Computed values

orthorhombic HfZr2Fe6Al3 (Immm) was studied in PBEsol+DMFT, where its Sommerfeld coefficient γ equals 77.86 mJ/(mol K²).
A (110)-oriented film of barium vanadium trisulfide (BaVS3) (~11 Å thick, outermost S replaced by Se) was studied in PBEsol+DMFT, where its Sommerfeld coefficient γ equals 25.115 mJ/(mol K²).
α-TiAu (-2% biaxial strain parallel to (001)) was studied in PBEsol+DMFT, where its Sommerfeld coefficient γ equals 2.882 mJ/(mol K²).
Within PBEsol+DMFT, D019 WCo3 (biaxially strained by +1.6% in the (10-10) plane, cell otherwise fixed) is found to have a Sommerfeld coefficient γ of 19.236 mJ/(mol K²).
hexagonal Ru9Pt (P-6m2) was studied in PBEsol+DMFT, where its Sommerfeld coefficient γ equals 23.02 mJ/(mol K²).
The (001) surface of Co4Ni (Immm) (12.2 Å film) was studied in PBEsol+DMFT, where its Sommerfeld coefficient γ equals 82.25 mJ/(mol K²).
Within PBEsol+DMFT, orthorhombic CaMg2Ru (Cmcm) is found to have a Sommerfeld coefficient γ of 5.464 mJ/(mol K²).
Within PBEsol+DMFT, orthorhombic nickel sulfarsenide (NiAsS) (Pca2_1) is found to have a Sommerfeld coefficient γ of 5.787 mJ/(mol K²).
Within PBEsol+DMFT, hexagonal Co5Cu (P-6m2) is found to have a Sommerfeld coefficient γ of 75.06 mJ/(mol K²).
Within PBEsol+DMFT, cubic CoSnGe (F-43m) is found to have a Sommerfeld coefficient γ of 4.086 mJ/(mol K²).
Measurements on MnGa4 (Im-3m) find a Sommerfeld coefficient of 9.15 mJ/(mol K²) (at low temperatures, by relaxation calorimetry, on several crystals glued together). MnGa4 (Im-3m) (+3% shear strain between [110] and [001]) was studied in PBEsol+DMFT (remark: not the ground state), where its Sommerfeld coefficient γ equals 18.855 mJ/(mol K²).
W2Ru3Ir3 (Amm2) was studied in PBEsol+DMFT, where its Sommerfeld coefficient γ equals 10.096 mJ/(mol K²).